{"formula": "MgAl(HPO4)(PO4)·2H2O", "sg": "P2_1", "xc": "r2SCAN meta-GGA", "S_vib at 50 K [J/(mol K)]": 13, "S_vib at 100 K [J/(mol K)]": 59, "S_vib at 200 K [J/(mol K)]": 160, "S_vib at 298 K [J/(mol K)]": 253, "S_vib at 600 K [J/(mol K)]": 473, "S_vib at 1000 K [J/(mol K)]": 671}
{"formula": "Nb8Cu2O21", "sg": "C2/m", "xc": "r2SCAN meta-GGA", "volume V at room temperature [Å³/atom]": 11.09, "density at room temperature [g cm⁻³]": 5.82, "bulk modulus without zero-point or thermal effects [GPa]": 225, "bulk modulus of elasticity at 0 K [GPa]": 219, "bulk modulus of elasticity at room temperature [GPa]": 216, "heat capacity C_p at room temperature [J/(mol K)]": 583, "measured": "volume = 10.94 Å³/atom (223 K, diffraction)"}
{"formula": "FeCu2KCl6", "sg": "P-1", "xc": "r2SCAN+U+rVV10", "ΔE_hull [meV atom⁻¹]": 34, "DOS at the Fermi level [per eV per atom]": 0.11, "unrenormalised electronic heat capacity coefficient [mJ/(mol K²)]": 2.5, "density [g cm⁻³]": 3.26}
{"formula": "SnCdAs2", "sg": "P-4m2", "xc": "PET-OMAD-S (machine-learned potential)", "lowest ω_opt(Γ) (< 0 if imaginary) [cm-1]": 45.89, "α_V/3 (300 K) [ppm/K]": 2.951, "Grüneisen coefficient at a temperature of 300 K": 0.333, "molar heat capacity at constant pressure and 300 K [J/(mol K)]": 95.44, "S at 298.15 K [J/(mol K)]": 160.68, "measured": "SnCdAs2 (I-42d): linear thermal expansion coefficient = 4.7 10⁻⁶/K (300 K), heat capacity = 97.6 J/(mol K), standard entropy = 173.3 J/(mol K)"}
{"formula": "Au4Pd3Sc2", "sg": "C2/m", "xc": "r2SCAN meta-GGA", "ΔE_hull [meV atom⁻¹]": 38, "cohesive energy E_c [eV per atom]": 4.49, "DOS at the Fermi level [per eV per atom]": 0.47, "unrenormalised electronic heat capacity coefficient [mJ/(mol K²)]": 9.90, "density [g cm⁻³]": 13.09, "E_form (SOC) [eV per atom]": -0.717}
{"formula": "Ga3Ti5", "sg": "P6_3/mcm", "xc": "r2SCAN meta-GGA", "ΔE_hull [meV atom⁻¹]": 26, "cohesive energy E_c [eV per atom]": 4.47, "DOS at the Fermi level [per eV per atom]": 0.47, "unrenormalised electronic heat capacity coefficient [mJ/(mol K²)]": 8.96, "density [g cm⁻³]": 5.66}
{"formula": "Ir2NiMn", "sg": "P4/mmm", "xc": "r2SCAN meta-GGA", "ΔE_hull [meV atom⁻¹]": 40, "cohesive energy E_c [eV per atom]": 5.74, "DOS at the Fermi level [per eV per atom]": 0.75, "unrenormalised electronic heat capacity coefficient [mJ/(mol K²)]": 7.04, "density [g cm⁻³]": 15.97, "E_form (SOC) [eV per atom]": -0.214}
{"formula": "VSbF2", "sg": "C2/m", "xc": "r2SCAN+U+rVV10", "ΔE_hull [meV atom⁻¹]": 294, "DOS at the Fermi level [per eV per atom]": 0.22, "unrenormalised electronic heat capacity coefficient [mJ/(mol K²)]": 2.08, "density [g cm⁻³]": 4.75, "E_form (SOC) [eV per atom]": -1.955}
{"formula": "AuNb4B2S", "sg": "P-6m2", "xc": "r2SCAN meta-GGA", "ΔE_hull [meV atom⁻¹]": 65, "cohesive energy E_c [eV per atom]": 6.26, "DOS at the Fermi level [per eV per atom]": 0.47, "unrenormalised electronic heat capacity coefficient [mJ/(mol K²)]": 8.80, "density [g cm⁻³]": 8.69, "E_form (SOC) [eV per atom]": -0.709}
{"formula": "RuCoMgSi", "sg": "F-43m", "xc": "r2SCAN meta-GGA", "ΔE_hull [meV atom⁻¹]": 92, "cohesive energy E_c [eV per atom]": 4.65, "DOS at the Fermi level [per eV per atom]": 0.30, "unrenormalised electronic heat capacity coefficient [mJ/(mol K²)]": 2.80, "density [g cm⁻³]": 7.15}
{"formula": "Fe4Y4BC3", "sg": "I4mm", "xc": "PBEsol+DMFT", "Sommerfeld coefficient γ [mJ/(mol K²)]": 32.76}
{"formula": "Bi2RuO6", "sg": "P42/mnm", "xc": "r2SCAN meta-GGA", "ΔE_hull [meV atom⁻¹]": 67, "cohesive energy E_c [eV per atom]": 4.20, "DOS at the Fermi level [per eV per atom]": 0.21, "unrenormalised electronic heat capacity coefficient [mJ/(mol K²)]": 4.41, "density [g cm⁻³]": 8.20, "E_form (SOC) [eV per atom]": -0.991}